M-NbGdO<sub>4</sub>
functional: r²SCAN+rVV10
bulk elastic modulus: 151 GPa
experiment: bulk modulus 164 GPa (powder, high-pressure X-ray diffraction)

CrNiP8 (space group P-31c)
functional: PBE
bulk elastic modulus: 125 GPa

hexagonal MoTiN<sub>2</sub> (space group P-6m2, hexagonal)
functional: SevenNet-l3i5 (machine-learned potential)
bulk elastic modulus: 297 GPa

ScCoP (space group Pnma)
functional: r2SCAN
bulk elastic modulus: 155 GPa

tetragonal Zr<sub>2</sub>CN (space group P4/mmm, tetragonal)
functional: LDA
bulk elastic modulus: 266 GPa

tetragonal Ga<sub>2</sub>AsN (space group P-4m2, tetragonal)
functional: PBEsol
bulk elastic modulus: 106 GPa

TiSiC2 (space group P3m1)
functional: PBEsol
bulk elastic modulus: 180 GPa

rhombohedral Zr<sub>3</sub>SrN<sub>4</sub> (space group R-3m, rhombohedral)
functional: r2SCAN
bulk elastic modulus: 205 GPa